Laboratory data

## C10H8O5 (P-1, 46 atoms per cell, 150 K, diffraction)
Lab-measured results
volume of the unit cell: 474 Å³